When In2S2Te2Zn (space group P1) is calculated with r2SCAN+rVV10 and r2SCAN, the maximum squared thickness-shear coupling factor is 2.5 %, the maximum e_31,f is 0.23 C/m2 and the largest piezoelectric energy harvesting (PEH) figure of merit is 0.52 GPa.

We ran r2SCAN + spin-orbit coupling on CrMn4Ta5 (space group P4/mmm) and found that its spin contribution to the magnetization is 0.06 T.

We ran r2SCAN+rVV10 with HSE06 band edges on the point defect Ho_Mo in epsilon-MoO3 and found that its zero-phonon line (ZPL) for hole capture at q = -1 is 1.99 eV.

We ran HSE06 hybrid DFT on C34H28CaN2O8P2 (space group C2) and found that its computed bandgap is 3.66 eV.

We ran r2SCAN+rVV10 shifted to the HSE06 gap on C13H15NO4Zn (space group P-1) and found that its long-wavelength index of refraction is 1.79, its electronic part of the relative permittivity (ε_el) is 3.22, its index of refraction n for 589 nm light is 1.87, its long-wavelength birefringence is 0.356, its birefringence (λ = 589 nm) is 0.428 and its Abbe number (ν_d) is 12.

When AuPbSc (space group F-43m) is calculated with the relaxation of a second structure type (r2SCAN), the computed Kohn–Sham gap of the ZrBeSi-type polymorph relative to the original structure is -0.15 eV and the relative volume change on going to the ZrBeSi-type phase is -7.3 %.

When Ca4PdIn (space group C2/c) is calculated with r2SCAN meta-GGA, the spectral width of the hyperbolic regime is 0.00 eV and the mean interband ε″ (800–2500 nm) is 37.

When Mn9(PO4)8 (space group P-1) is calculated with r2SCAN+U, the effective valence band density of states (300 K) is 6.8e+20 per cm³, the E(VB) − E(VB−1) in the spin channel of the valence-band maximum is 1.07 eV and the E_VBM − E_VBM(opposite spin) is 0.50 eV.

When a C2TaZr(10-11) slab (space group R-3m) (outermost layer C, subsurface Ta) is calculated with r2SCAN meta-GGA, the WF is 5.51 eV.

We ran DFT (PBEsol) on AlAsBi4Ga4 (space group R3m) and found that its atomic volume is 29.9 Å³ per atom.

When I-42d CuGaSe2(110) on I-42d MgGeP2(110) is calculated with r2SCAN+rVV10 (remark: not checked against measurements), the valence-band offset (film minus the substrate) is 0.69 eV and the conduction-band offset (film minus the substrate) is -0.42 eV.

When hcp Zn (space group P63/mmc) is calculated with MS2, the elastic tensor component C66 is 79.6 GPa. Experimentally, Zn (P63/mmc) has a C66 of 63.6 GPa (single crystal, 295 K, ultrasonic pulse).

We ran r2SCAN meta-GGA on Ti2Cu3 (space group P4/nmm) and found that its atomic volume is 13.5 Å³ per atom. Experiment gives Ti2Cu3 (P4/nmm) a volume of 13.67 Å³/atom (diffraction).

When valence-band holes in scheelite LuNbO4 is calculated with HSE06 + spin-orbit coupling, the thermopower at 600 K for a doping level of 1e+18 cm⁻³ is 810 μV/K, the thermopower at 600 K for a doping level of 1e+19 cm⁻³ is 612 μV/K, the thermopower at 600 K for a doping level of 1e+20 cm⁻³ is 414 μV/K and the thermopower at 600 K for a doping level of 1e+21 cm⁻³ is 220 μV/K.

We ran r2SCAN meta-GGA on BaPd2Ge2 (space group Cmcm) and found that its elastic constant C44 is 28.7 GPa, its elastic constant C55 is 5.6 GPa and its elastic constant C66 is 54.9 GPa.

We ran HSE06+D3 on Al2NiY (space group Cmcm) and found that its enthalpy of formation is -0.73 eV/atom.

We ran r2SCAN meta-GGA on Fe2MnPd9 (space group P4/mmm) and found that its Mn 3d partial density of states at the Fermi level per eV per Mn atom is 0.10, its Fe 3d partial density of states at the Fermi level per eV per Fe atom is 0.31 and its Pd 4d partial density of states at the Fermi level per eV per Pd atom is 0.60.

When GeSc4Zn3 (space group R-3m) is calculated with r2SCAN meta-GGA, the V_zz(Ge) is -0.77 ×10²¹ V/m², the asymmetry parameter of the electric field gradient at Ge is 0.00, the magnitude of C_Q(Ge) is 3.66 MHz and the highest Ge NQR frequency is 0.610 MHz.

We ran r2SCAN meta-GGA on Al3Mn2Ni (space group P-3m1) and found that its rigidity modulus is 67 GPa and its Young's modulus E is 171 GPa.

When a CoNi8(301) slab (space group I4/mmm) (outermost layer CoNi8, subsurface CoNi8) is calculated with r2SCAN meta-GGA, the WF is 4.94 eV.

When Ba2CuO4Sc (space group P4/mmm) is calculated with DD-r2SCANH with spin-orbit coupling, the DD-r2SCANH minimum direct gap minus fundamental gap is 0.13 eV.

When Co3CrV2 (space group Cmmm) is calculated with r2SCAN meta-GGA, the volume scaling exponent of the magnetic moment is 0.99 and the inverse volume compressibility is 199 GPa.

When ordered VGe0.5Si1.5 (space group Amm2) is calculated with DFT (PBEsol), the polycrystalline longitudinal elastic wave velocity v_l is 7.975 km s⁻¹, the speed of sound (shear waves, polycrystal) is 4.901 km s⁻¹ and the θ_D^el is 685.9 K.

When electrons in K2Sn2O3 (space group I213) is calculated with r2SCAN + spin-orbit coupling, the (PF/τ)_max (300 K, abs(S) ≥ 100 μV/K) is 5.4 ×10¹⁰ W/(m K² s).